{"compound": "trigonal MoRb2F6", "space_group": "P-3m1, No. 164", "method": "r2SCAN+U", "electron effective mass in the ab plane [m_0]": 24, "me* along c [m_0]": 8.0}
{"compound": "BaSr4Ni", "space_group": "C2/c", "method": "DFT (r2SCAN)", "plasma energy ħω_p [eV]": 1.51, "Fermi velocity vF (rms) [×10⁵ m/s]": 2.26, "ρλ [×10⁻¹⁶ Ω m²]": 54.7, "min. plasma freq. [eV]": 1.28, "ωp,max [eV]": 1.81, "electrical resistivity times electron mean free path (ρ·λ) for transport along the best axis [×10⁻¹⁶ Ω m²]": 39.5}
{"compound": "Ti4FeCo3", "space_group": "P4/mmm", "method": "DFT (r2SCAN)", "intensity reflection coefficient at 450 nm [%]": 52, "intensity reflection coefficient at 550 nm [%]": 53, "intensity reflection coefficient at 633 nm [%]": 50, "intensity reflection coefficient at 650 nm [%]": 49}
{"compound": "rhombohedral GeTe", "system": "point defect S(Te), growth conditions giving the lowest defect formation energy", "method": "r2SCAN+rVV10 with HSE06 band edges", "defect formation energy of the 0 charge state for EF at the valence band edge [eV]": 0.34, "defect formation energy of the -1 charge state for EF at the valence band edge [eV]": 1.45, "defect formation energy of the -2 charge state for EF at the valence band edge [eV]": 2.37}
{"compound": "Mg2TaN3", "space_group": "C2/m", "system": "Cr on Mg's site, site 2d at 0 0.5 0.5", "method": "r2SCAN with HSE06 band edges", "remark": "further charges may be stable", "charge-state transition level (4+/3+) referenced to the VBM [eV]": 0.22, "charge-state transition level (4+/3+) under the CBM [eV]": 1.91, "charge-state transition level (3+/2+) referenced to the VBM [eV]": 0.37, "charge-state transition level (3+/2+) under the CBM [eV]": 1.76, "charge-state transition level (2+/1+) referenced to the VBM [eV]": 0.47, "charge-state transition level (2+/1+) under the CBM [eV]": 1.66}
{"compound": "Na6AmO6", "space_group": "R-3", "method": "DFT (r2SCAN)", "shortest Am–O bond length [Å]": 2.10, "shortest Na–O bond length [Å]": 2.29}
{"compound": "rhombohedral InZn3Rh4", "space_group": "R-3m, No. 166", "method": "DFT (r2SCAN)", "E_form [eV atom⁻¹]": -0.5}
{"compound": "tetragonal PtRb2H4", "space_group": "P4_2/mnm, No. 136", "method": "DFT (r2SCAN)", "bulk-to-shear modulus ratio": 2.23, "longitudinal wave velocity [km s⁻¹]": 2.43, "shear-wave speed cs [km s⁻¹]": 1.29, "vm [km s⁻¹]": 1.44, "θ_Debye [K]": 156, "lower limit of lattice thermal conductivity [W/(m K)]": 0.37}
{"compound": "trigonal TiZr2Pb3O9", "space_group": "P3m1, No. 156", "method": "DFT (r2SCAN)", "band center of the strongest IR absorption [1/cm]": 205, "infrared intensity IIR of the strongest IR-active phonon [km/mol]": 6168, "summed IR intensity ΣI_IR [km/mol]": 23193, "highest infrared-active longitudinal optical mode frequency [1/cm]": 794}
{"compound": "cubic Mo2TiHf", "space_group": "Fm-3m, No. 225", "method": "MGGAC", "electronic DOS in a window of about ±0.2 eV centered on the Fermi energy [states/eV per atom]": 1.565, "average vF [10⁵ m/s]": 4.307}
{"compound": "orthorhombic NiFe2", "space_group": "Cmcm, No. 63", "lab value": "NiFe2 (alloy, Fm-3m): Debye temperature = 372.7 K (from elastic constants, from ultrasonic elastic constants at 298 K)", "method": "DFT (r2SCAN)", "phonon cut-off frequency ν_max [1/cm]": 321, "phonon band center [1/cm]": 209, "Debye temperature ΘD based on the mean phonon frequency ⟨ω⟩ [K]": 401, "largest frequency gap in the phonon band structure [1/cm]": 0, "E_ZPE [meV/atom]": 38.8, "gravimetric heat capacity at constant volume (298 K) [J g⁻¹ K⁻¹]": 0.401}
{"compound": "Ga2AsP(110)/Ca interface", "method": "r2SCAN with HSE06 band edges", "remark": "this method failed a lab check: a barrier's change between two contacts on one III–V crystal; this method failed a lab check: a barrier's change between two nitrides or other such compounds on Si or Ge", "Schottky barrier Φn [eV]": 0.92, "Schottky barrier Φp [eV]": 0.89}
{"compound": "tetragonal In3Ru", "space_group": "P4_2/mnm, No. 136", "system": "point defect Sn(In), lattice site 8j, frac. coords. 0.34 0.34 0.26, grown under conditions where the defect forms most readily", "method": "r2SCAN with HSE06 band edges", "defect formation enthalpy with the Fermi energy at midgap [eV]": -0.05}
{"compound": "orthorhombic ZrCuCsTeSe2", "space_group": "Cmcm, No. 63", "method": "r2SCAN+rVV10", "convex hull distance ΔE_hull [meV/atom]": 22, "cohesive energy [eV atom⁻¹]": 4.34, "mass density [g/cm3]": 5.46, "formation energy per atom including spin-orbit coupling [eV atom⁻¹]": -1.201}
{"compound": "triclinic Mo4Sm2O15", "space_group": "P-1, No. 2", "method": "DFT (r2SCAN)", "mean Bader effective charge QB of Sm [e]": 2.34, "mean Bader effective charge QB of Mo [e]": 2.79, "mean Bader effective charge QB of O [e]": -1.05}
{"compound": "monoclinic C8H18Cu2I2N2", "space_group": "P2_1/c, No. 14", "method": "r2SCAN+rVV10", "mean Bader effective charge QB of N [e]": -1.07, "mean Bader effective charge QB of H [e]": 0.03, "mean Bader effective charge QB of Cu [e]": 0.40, "mean Bader effective charge QB of C [e]": 0.22, "mean Bader effective charge QB of I [e]": -0.46}
{"compound": "Sr2BiNbO6", "space_group": "C2/m", "method": "DFT (PBEsol)", "min. optical phonon freq. at Γ (imag. as negative) [1/cm]": -52.59, "ε∞ (isotropic average)": 5.968, "direction-averaged n(0)": 2.443}
{"compound": "triclinic MoVFeO7", "space_group": "P-1, No. 2", "method": "r2SCAN+U", "bulk-to-shear modulus ratio": 3.05, "longitudinal wave velocity [km s⁻¹]": 5.51, "shear-wave speed cs [km s⁻¹]": 2.63, "vm [km s⁻¹]": 2.96, "θ_Debye [K]": 362, "lower limit of lattice thermal conductivity [W/(m K)]": 1.0}
{"compound": "Rh3AgZn4", "space_group": "P4/mmm", "method": "DFT (r2SCAN)", "σ_abs/V for a small spherical nanoparticle in water at λ = 400–700 nm [μm²/μm³]": 21, "σ_abs/V for a small spherical nanoparticle in water at λ = 700–1350 nm [μm²/μm³]": 5.8}
{"compound": "tetragonal NiBi2O6", "space_group": "P4_2/mnm, No. 136", "method": "Boltzmann equation in the hybrid HSE06", "fraction of the lattice thermal conductivity due to wave-like tunneling at room temperature with the HSE06 hybrid functional [%]": 2.32, "mean fractional phonon linewidth ⟨Γ/ω⟩ at room temperature from HSE06 [%]": 1.2}
{"compound": "tetragonal Bi3S3O2", "space_group": "I4/mmm, No. 139", "system": "under 1 GPa", "method": "evGW@r2SCAN", "theoretical minimum direct energy gap [eV]": 0.816}
{"compound": "tetragonal CuCaSr2Ba", "space_group": "P4/mmm, No. 123", "method": "DFT (r2SCAN)", "mean Bader effective charge QB of Ba [e]": 0.44, "mean Bader effective charge QB of Sr [e]": 0.92, "mean Bader effective charge QB of Ca [e]": 0.50, "mean Bader effective charge QB of Cu [e]": -2.58}
{"compound": "hexagonal MoNbSe4", "space_group": "P-6m2, No. 187", "method": "r2SCAN+rVV10", "electric field gradient Vzz at Nb [×10²¹ V/m²]": -7.64, "η of the EFG at Nb": 0.03, "Nb NQCC (absolute value) [MHz]": 59.1, "maximum niobium nuclear quadrupole resonance (NQR) frequency [MHz]": 9.85, "electric field gradient Vzz at Mo [×10²¹ V/m²]": -8.10, "η of the EFG at Mo": 0.00}
{"compound": "CaB5O7F3", "space_group": "Cmc21", "method": "DFT (r2SCAN)", "phonon cut-off frequency ν_max [1/cm]": 1514, "highest Γ-point LO phonon wavenumber [1/cm]": 1500, "phonon band center [1/cm]": 625, "Debye temperature ΘD based on the mean phonon frequency ⟨ω⟩ [K]": 1199, "largest frequency gap in the phonon band structure [1/cm]": 79, "E_ZPE [meV/atom]": 116.2}
{"compound": "rhombohedral BiSrO3", "space_group": "R-3, No. 148", "method": "DFT (r2SCAN)", "O NQCC (absolute value) [MHz]": 6.34, "maximum oxygen nuclear quadrupole resonance (NQR) frequency [MHz]": 1.90}
{"compound": "tetragonal Be2SeTe", "space_group": "I-42d, No. 122", "system": "ε_biax = +1.5% in the (100) plane", "method": "DFT (r2SCAN)", "static εr": 8}
{"compound": "face-centered cubic Ag(111) covered by trigonal IrGe4(0001)", "method": "r2SCAN+rVV10", "minimum interfacial distance [Å]": 2.46, "Φ(IrGe4) − Φ(Ag) [eV]": 0.242}
{"compound": "triclinic Zr2CO6", "space_group": "P-1, No. 2", "method": "r2SCAN+rVV10", "E_form [eV atom⁻¹]": -2.9}
{"compound": "monoclinic C8H4O4Sn", "space_group": "C2, No. 5", "method": "r2SCAN and r2SCAN+rVV10", "static εr": 6}
{"compound": "tetragonal VHfGe", "space_group": "P4/nmm, No. 129", "system": "(001)-oriented surface, thickness t = 14.4 Å", "method": "DFT-LDA", "remark": "doubtful: it includes the strain energy of another functional's geometry", "γ_surf [J/m²]": 2.5}
{"compound": "orthorhombic AlHg2CuTe4", "space_group": "Pmn2_1, No. 31", "system": "point defect Mg(Cu)", "method": "hybrid DFT (HSE06)", "charge-state transition level (1+/0) referenced to the VBM [eV]": 1.01, "charge-state transition level (1+/0) under the CBM [eV]": 0.00}
{"compound": "rhombohedral GaCo4Mn2Si", "space_group": "R-3m, No. 166", "system": "(10-11)-oriented surface, outermost layer a half-occupied layer of Ga, subsurface Co", "method": "DFT (r2SCAN)", "tensile surface stress τ averaged over in-plane directions [N/m]": 1.9}